Task: estimate the r2SCAN meta-GGA result for RbV16S4 in Cmmm.
Answer: calculated E<sub>g</sub> 0.0 eV

Q: What does r²SCAN with spin–orbit coupling give for hole carriers in CdGaSbTe in #160 (remark: The undoped crystal's own electrons and holes change the coefficient by 10 μV/K or more up to 10¹⁸ per cm³ at 300 K, up to 10¹⁹ at 600 K and up to 10¹⁹ at 900 K, and the second set's often at heavier doping and lower temperature too. Those values, of which some even have their sign reversed, hang on the gap, and on giving electrons and holes the same relaxation time. r2SCAN usually makes a gap too narrow. HSE06 gives these bands a gap of 0.41 eV)?
A: The peak relaxation-time-normalized power factor at 300 K with S at least 100 μV K⁻¹ in absolute value is 3.7 ×10¹⁰ W/(m K² s) and the peak relaxation-time-normalized power factor at 600 K with S at least 100 μV K⁻¹ in absolute value is 13 ×10¹⁰ W/(m K² s).

Q: What does r2SCAN meta-GGA give for Co4Ni2AlIn5 in I4/mmm?
A: The lowest zone-center optical phonon frequency (negative if imaginary) is 90.30 1/cm.

Q: What does r²SCAN+rVV10 with HSE06 band edges give for I4/mmm Sr<sub>2</sub>TiO<sub>4</sub>(110)/R-3 Ba<sub>2</sub>BiSbO<sub>6</sub>(10-14), lattice match 2?
A: The hole barrier from Sr<sub>2</sub>TiO<sub>4</sub> into Ba<sub>2</sub>BiSbO<sub>6</sub> is -1.26 eV and the electron barrier from Ba<sub>2</sub>BiSbO<sub>6</sub> into Sr<sub>2</sub>TiO<sub>4</sub> is -0.432 eV.

Q: What does r²SCAN+rVV10 give for Pm-3m TiRu(110) on Cmcm Nb<sub>2</sub>B<sub>3</sub>(010)?
A: The work of separation W<sub>sep</sub> is 4.31 J m-2, the shortest distance across the interface is 2.48 Å and the contact potential is 0.409 eV.

Q: What does HSE06 hybrid DFT give for FrTaF<sub>6</sub> in #148?
A: The calculated smallest direct gap is 8.67 eV, the calculated E<sub>gap</sub> with SO coupling is 7.77 eV and the calculated SOC-corrected minimum direct gap is 7.84 eV.

Task: estimate the r²SCAN+U result for Na<sub>2</sub>MgFeF<sub>7</sub> in #74.
Answer: effective hole mass parallel to a 50 mₑ

Q: What does B1WC give for N in P21 (at 3 GPa)?
A: The calculated E<sub>g</sub> is 8.2 eV.
When N2 (Pa-3) is measured, the optical gap is 8.5 eV (film, 6 K, VUV absorption).

Task: estimate the HSE06 hybrid DFT result for Y<sub>2</sub>Hf<sub>3</sub>N<sub>6</sub> in #12.
Answer: E<sub>form</sub> -1.7 eV per atom

Task: estimate the r²SCAN+rVV10 with dielectric-dependent hybrid r²SCAN band edges result for I-42d CdSnP2(101) on I-42d CuInSe2(101), fit 2 (remark: this method missed its lab check).
Answer: hole barrier from CdSnP<sub>2</sub> into CuInSe<sub>2</sub> 0.26 eV and electron barrier from CuInSe<sub>2</sub> into CdSnP<sub>2</sub> 0.78 eV

Q: What does r²SCAN+rVV10 give for Sr2ZnSbP in P21/m?
A: The square root of the per-axis mean-square displacement (MSD) of Sr at 298 K is 0.113 Å, the square root of the per-axis mean-square displacement (MSD) of Zn at 298 K is 0.115 Å, the square root of the per-axis mean-square displacement (MSD) of Sb at 298 K is 0.108 Å and the square root of the per-axis mean-square displacement (MSD) of P at 298 K is 0.104 Å.

Task: estimate the r²SCAN with spin–orbit coupling result for CsYCdBr6 in P312.
Answer: spin splitting of the valence band 3 meV and spin-orbit-induced spin splitting in the conduction band 0.00 meV

Q: What does HSE06 hybrid DFT give for Sc<sub>3</sub>Ag<sub>3</sub>Ge<sub>2</sub>Si in #189?
A: The calculated E<sub>g</sub> is 0.0 eV.

Q: What does r2SCAN meta-GGA give for In12Ga7Sn in R-3?
A: The ħω_p is 6.03 eV, the root-mean-square Fermi velocity is 8.75 ×10⁵ m/s, the product of electrical resistivity ρ and carrier mean free path λ is 12.7 ×10⁻¹⁶ Ω m², the minimum plasma frequency is 5.96 eV, the ω<sub>p</sub>,max is 6.15 eV and the ρλ product along the best axis is 12.4 ×10⁻¹⁶ Ω m².

Task: estimate the r²SCAN+U result for LiMnVO<sub>4</sub> in #63.
Answer: average phonon frequency of the Li atoms 362 1/cm, average phonon frequency of the Mn atoms 184 1/cm, average phonon frequency of the V atoms 415 1/cm and average phonon frequency of the O atoms 427 1/cm

Q: What does r2SCAN meta-GGA give for Sc<sub>3</sub>Ru<sub>2</sub>Au in #65?
A: The intrinsic resistivity at 300 K is 6 uOhm cm.